DFT results

In experiments on IrGe (Pnma), the volume is 15.37 Å³/atom (diffraction). IrGe (space group P213) was studied in TM (remark: doubtful: the cell isn't fully relaxed), where its atomic volume equals 14 A^3/atom. Within DFT (r2SCAN), orthorhombic Ir3Ni3Zr2 (space group Pmmm, orthorhombic) is found to have an atomic volume of 14 A^3/atom. hexagonal Fe6ScSi6 (space group P6/mmm, hexagonal) was studied in DFT (PBEsol), where its atomic volume equals 12 A^3/atom. Within DFT (r2SCAN), trigonal BGe6Nb10 (space group P-31m, trigonal) is found to have an atomic volume of 16 A^3/atom. cubic Bi12O20Zr (space group I23, cubic) was studied in DFT (r2SCAN), where its atomic volume equals 16 A^3/atom. orthorhombic AuFe2Pd6 (space group Fmmm, orthorhombic) (collinear AFM, moments changing sign from one (100) plane to the next) was studied in DFT (PBEsol), where its atomic volume equals 14 A^3/atom. cubic Co2MnTa (space group Fm-3m, cubic) was studied in DFT (r2SCAN), where its atomic volume equals 13 A^3/atom. Within r2SCAN+rVV10, monoclinic Cs2Pa2Se6U (space group C2/m, monoclinic) is found to have an atomic volume of 36 A^3/atom.